First-principles data

Within r2SCAN+rVV10, InAg₂SrSe₄ (I4̄2m, no. 121) is found to have a V/N of 25.5 Å³ per atom. Within revPBE, MnWO₄ (manganese(II) tungstate) (P2/c, no. 13) is found to have a V/N of 12.0 Å³ per atom. Experimentally, MnWO4 (P2/c) has a volume of 11.50 Å³/atom (diffraction). LaCa₃Se₄ (Cmmm, no. 65) was studied in DFT (PBEsol), where its V/N equals 25.8 Å³ per atom. Within rev-vdW-DF2, ordered GeSe₀.₇₅Te₀.₂₅ (Pm, no. 6) is found to have a V/N of 24.7 Å³ per atom.